{"formula": "PtCr3N", "sg": "P-4m2, tetragonal", "xc": "r²SCAN", "shear modulus G [GPa]": 94.0, "E-modulus [GPa]": 237, "Poisson's ratio ν": 0.26, "mass density [g/cm3]": 9.80, "inverse volume compressibility [GPa]": 165, "universal anisotropic index": 0.06}
{"formula": "KCa2Si3O8(OH)", "sg": "P-1", "xc": "r²SCAN", "shear modulus G [GPa]": 48, "E-modulus [GPa]": 123}
{"formula": "Ti2IrPdCu2Al2", "sg": "P-4m2", "xc": "r²SCAN", "shear modulus G [GPa]": 52.1, "E-modulus [GPa]": 142, "Poisson's ratio ν": 0.37, "mass density [g/cm3]": 8.49, "inverse volume compressibility [GPa]": 176, "universal anisotropic index": 3.5}
{"formula": "AlFe5Si4", "sg": "P4/mmm, tetragonal", "xc": "r²SCAN", "shear modulus G [GPa]": 158, "E-modulus [GPa]": 393}
{"formula": "BiPd4Mn", "sg": "C2/m, monoclinic", "xc": "r²SCAN", "shear modulus G [GPa]": 27.4, "E-modulus [GPa]": 77.1, "Poisson's ratio ν": 0.41, "mass density [g/cm3]": 11.5, "inverse volume compressibility [GPa]": 135, "universal anisotropic index": 2.7}
{"formula": "Bi2MgCaBa", "sg": "Cmc21, orthorhombic", "xc": "r2SCAN+rVV10", "shear modulus G [GPa]": 23.0, "E-modulus [GPa]": 56.3, "Poisson's ratio ν": 0.23, "mass density [g/cm3]": 5.95, "inverse volume compressibility [GPa]": 33.4, "universal anisotropic index": 0.50}
{"formula": "FeMn5Ge2", "sg": "P-4m2, tetragonal", "xc": "r²SCAN", "shear modulus G [GPa]": 68, "E-modulus [GPa]": 162}
{"formula": "C4H13Na5O16P2", "sg": "C2/c, monoclinic", "xc": "r2SCAN+rVV10", "shear modulus G [GPa]": 16.5, "E-modulus [GPa]": 43.5, "Poisson's ratio ν": 0.31, "mass density [g/cm3]": 2.10, "inverse volume compressibility [GPa]": 38.8, "universal anisotropic index": 1.7}
{"formula": "CuHf2N", "sg": "Cmcm, orthorhombic", "xc": "r²SCAN", "shear modulus G [GPa]": 86, "E-modulus [GPa]": 223}
{"formula": "Sb8Te9", "sg": "R-3m, rhombohedral", "xc": "r2SCAN+D4", "shear modulus G [GPa]": 19, "E-modulus [GPa]": 48}
{"formula": "Ba5Bi3", "sg": "P63/mcm", "xc": "r2SCAN+rVV10", "shear modulus G [GPa]": 16, "E-modulus [GPa]": 40}
{"formula": "PbNb6S8", "sg": "P-3", "xc": "PBEsol", "shear modulus G [GPa]": 67, "E-modulus [GPa]": 169}
{"formula": "delta′-SrSiO3", "xc": "r²SCAN", "shear modulus G [GPa]": 45, "E-modulus [GPa]": 115}
{"formula": "SnRh6Nb", "sg": "P4/mmm, tetragonal", "xc": "r²SCAN", "shear modulus G [GPa]": 123, "E-modulus [GPa]": 315, "Poisson's ratio ν": 0.28, "mass density [g/cm3]": 11.6, "inverse volume compressibility [GPa]": 244, "universal anisotropic index": 0.32}
{"formula": "Tm3B5O12", "sg": "Pmna, orthorhombic", "xc": "PBEsol", "shear modulus G [GPa]": 120, "E-modulus [GPa]": 301}
{"formula": "Mo5W4", "sg": "I4/mmm, tetragonal", "xc": "r²SCAN", "shear modulus G [GPa]": 143, "E-modulus [GPa]": 368, "Poisson's ratio ν": 0.29, "mass density [g/cm3]": 14.2, "inverse volume compressibility [GPa]": 295, "universal anisotropic index": 0.11}
{"formula": "Nb3Ti4", "sg": "I4/mmm, tetragonal", "xc": "r²SCAN", "shear modulus G [GPa]": 28.4, "E-modulus [GPa]": 79.1, "Poisson's ratio ν": 0.40, "mass density [g/cm3]": 6.31, "universal anisotropic index": 0.68}
{"formula": "ZnHfF6", "sg": "R-3", "xc": "r²SCAN", "shear modulus G [GPa]": 23.6, "E-modulus [GPa]": 44.7, "Poisson's ratio ν": -0.05, "mass density [g/cm3]": 5.13, "inverse volume compressibility [GPa]": 8.9, "universal anisotropic index": 4.5}
{"formula": "LaZrSbO6", "sg": "P312", "xc": "r²SCAN", "shear modulus G [GPa]": 55.4, "E-modulus [GPa]": 146, "Poisson's ratio ν": 0.32, "mass density [g/cm3]": 5.69, "inverse volume compressibility [GPa]": 130, "universal anisotropic index": 0.70}
{"formula": "SnHgAg2Se2S2", "sg": "C2, monoclinic", "xc": "r2SCAN+rVV10", "shear modulus G [GPa]": 12, "E-modulus [GPa]": 33}
{"formula": "Cr2SrK2O8", "sg": "R-3m, rhombohedral", "xc": "r²SCAN", "shear modulus G [GPa]": 20.2, "E-modulus [GPa]": 52.8, "Poisson's ratio ν": 0.31, "mass density [g/cm3]": 3.41, "inverse volume compressibility [GPa]": 45.6, "universal anisotropic index": 0.27}
{"formula": "MgCa2BaSe4", "sg": "Cmcm, orthorhombic", "xc": "r2SCAN+rVV10", "shear modulus G [GPa]": 21.8, "E-modulus [GPa]": 56.6, "Poisson's ratio ν": 0.30, "mass density [g/cm3]": 4.16, "inverse volume compressibility [GPa]": 45.9, "universal anisotropic index": 1.8}
{"formula": "Al2GaP3", "sg": "Cc, monoclinic", "xc": "r²SCAN", "shear modulus G [GPa]": 53, "E-modulus [GPa]": 134}
{"formula": "GaZnCaSr", "sg": "Amm2, orthorhombic", "xc": "r²SCAN", "shear modulus G [GPa]": 16.7, "E-modulus [GPa]": 42.5, "Poisson's ratio ν": 0.27, "mass density [g/cm3]": 3.84, "inverse volume compressibility [GPa]": 29.6, "universal anisotropic index": 1.8}
{"formula": "InOs3Ta2", "sg": "P-3m1, trigonal", "xc": "r²SCAN", "shear modulus G [GPa]": 51, "E-modulus [GPa]": 144}
{"formula": "Zr5CuS10", "sg": "P1, triclinic", "xc": "r²SCAN", "shear modulus G [GPa]": 26.6, "E-modulus [GPa]": 66.1, "Poisson's ratio ν": 0.24, "mass density [g/cm3]": 3.94, "inverse volume compressibility [GPa]": 36.8, "universal anisotropic index": 3.7}
{"formula": "AlAuTe2", "sg": "P42/m, tetragonal", "xc": "r2SCAN+rVV10", "shear modulus G [GPa]": 6.7, "E-modulus [GPa]": 17.5, "Poisson's ratio ν": 0.30, "mass density [g/cm3]": 5.99, "inverse volume compressibility [GPa]": 14.6, "universal anisotropic index": 2.8}
{"formula": "pyrochlore Zr2Nd2O7", "xc": "r²SCAN", "shear modulus G [GPa]": 94.3, "E-modulus [GPa]": 240, "Poisson's ratio ν": 0.27, "mass density [g/cm3]": 6.30, "inverse volume compressibility [GPa]": 176, "universal anisotropic index": 0.00, "measured": "shear modulus = 86 GPa (powder), Young's modulus = 219 GPa (powder), Poisson's ratio = 0.271 (powder), density = 6.34 g/cm³, bulk modulus = 140 GPa (powder, high-pressure X-ray diffraction)"}
{"formula": "ZnPt5Sc4", "sg": "P4/mmm, tetragonal", "xc": "r²SCAN", "shear modulus G [GPa]": 44.6, "E-modulus [GPa]": 122, "Poisson's ratio ν": 0.37, "mass density [g/cm3]": 11.9, "inverse volume compressibility [GPa]": 155, "universal anisotropic index": 0.73}
{"formula": "Ga2Zn3Te6", "sg": "C2, monoclinic", "xc": "r2SCAN+rVV10", "shear modulus G [GPa]": 23.3, "E-modulus [GPa]": 58.8, "Poisson's ratio ν": 0.26, "mass density [g/cm3]": 5.67, "inverse volume compressibility [GPa]": 41.2, "universal anisotropic index": 0.79}
{"formula": "Nb5Sr4O15", "sg": "C2/m, monoclinic", "xc": "r2SCAN+rVV10", "shear modulus G [GPa]": 104, "E-modulus [GPa]": 266}
{"formula": "AlIrCa", "sg": "Pnma, orthorhombic", "xc": "r²SCAN", "shear modulus G [GPa]": 33.5, "E-modulus [GPa]": 90.3, "Poisson's ratio ν": 0.35, "mass density [g/cm3]": 7.46, "inverse volume compressibility [GPa]": 98.7, "universal anisotropic index": 1.4}